Computed values

According to r²SCAN+rVV10 with HSE06 band edges, the point defect Al$_\text{Ge}$ in As$_4$Cd$_2$GeSi [I-4, no. 82] (at the chemical potential limit most favorable to the defect) has a midgap formation energy of 0.14 eV.
At the r²SCAN level, BNU [Cmcm, no. 63] shows a DOS at the Fermi level of 0.28 per eV per atom.
At the r²SCAN+rVV10 level, C$_{12}$H$_{13}$NO$_4$S [P-1, no. 2] shows a magnitude of C$_Q$(S) of 3.71 MHz and a highest-frequency S NQR line of 1.90 MHz.
According to r²SCANh, GeIn$_8$O$_{28}$Si$_7$ [Cm, no. 8] has a ΔE$_f$ of -2.45 eV atom⁻¹.
At the PBEsol level, TeO2 [P2] shows a calculated direct gap E$_g$^dir of 2.37 eV. When TeO2 (alpha-TeO2 (paratellurite), P41212) is measured, the smallest direct gap is 3.79 eV (powder, diffuse reflectance spectroscopy).
According to r²SCAN, W3Mo [R-3m] has a N_5d(E$_F$) of W in states/(eV·W atom) of 0.34 and a N_4d(E$_F$) of Mo in states/(eV·Mo atom) of 0.42.
At the r²SCAN+rVV10 level, Al$_2$Ni [P-3m1, no. 164] shows a density of electronic states g(E) within roughly 0.2 eV on either side of the Fermi level of 0.366 states/eV per atom, an average electron speed at the Fermi level of 6.617 10⁵ m/s, a direction-averaged ω$_p$ of 6.380 eV, a Drude plasma frequency for light polarized in the basal plane of 6.329 eV, a Drude ħω_p (c-axis component) of 6.482 eV and a mean ρ$_0$ × λ over crystal directions of 9.737 10⁻¹⁶ Ω m².
According to r²SCAN+rVV10, Sr5N2Se2 [C2/m] (remark: without LO-TO splitting) has a top zone-centre optical mode of 375 cm⁻¹.
According to PBEsol, In2AlGaSe4 [P1] (+0.8% biaxial strain in the (010) plane) has a maximum first-shell Al–neighbour separation r$_{max}$ of 2.439 Å and a lattice strain perpendicular to the (010) planes of -0.577 %.
At the r²SCAN+U level, ZnMn(CO3)2 [R-3] shows a hole effective mass in the ab plane of 4.6 m_e and an effective hole mass along the crystallographic c axis of 21 m_e.
According to r²SCAN, BaPdSn$_2$Zn [P4/nmm, no. 129] has a C$_{11}$ of 99.3 GPa, a C$_{12}$ of 32.1 GPa, a C$_{13}$ of 50.8 GPa, a C$_{33}$ of 93.7 GPa, a C$_{44}$ of 26.1 GPa and a C$_{66}$ of 27.0 GPa.
According to HSE06+SOC, n-type carriers in La$_2$PdS$_3$ [C2/c, no. 15] has a S at carrier concentration 1e+18 cm⁻³ and T = 600 K of -453 uV/K, a S at carrier concentration 1e+19 cm⁻³ and T = 600 K of -260 uV/K and a S at carrier concentration 1e+20 cm⁻³ and T = 600 K of -100 uV/K.
At the r²SCAN level, NiAs-type CuSn [P63/mmc] shows a λ$_e$-ph of 0.35, a Σλ_ν/λ for the three lowest phonon branches (ν = 1–3) of 46 %, a superconducting critical temperature T$_c$ of 0.00 K, an anisotropic T$_c$ of 0.10 K, an electronic specific heat coefficient γ including electron-phonon enhancement of 2.0 mJ/(K² mol of formula units) and a DOS at E$_F$ summed over both spin channels of 0.31 per eV per atom. Measurements on CuSn (amorphous, metallic glass) find a superconducting temperature of 3 K.
At the r²SCAN level, Ca$_4$N$_5$Np [I4/m, no. 87] shows a total magnetic moment per atom of 0.00 μB per atom.
According to r²SCAN, Au$_2$C$_2$SbTi$_3$ [R3m, no. 160] has a ρ$_{calc}$ of 9.47 g/cm^3, a formation energy ΔE$_{cp}$ relative to the most competing phases of 37 meV atom⁻¹, a cohesive energy per atom of 5.48 eV atom⁻¹ and a total density of states (TDOS) at E$_F$ of 0.34 per eV per atom.
According to r²SCAN, C14 Mg$_2$Y [P6$_3$/mmc, no. 194] has a superconducting energy gap of 0.015 meV, a London penetration depth λ$_L$ of 70 nm, a ξ of 3600 nm, an electronic specific heat coefficient γ including electron-phonon enhancement of 8.4 mJ/(K² mol of formula units), a DOS at E$_F$ summed over both spin channels of 0.87 per eV per atom and a Drude plasma energy of 3.3 eV.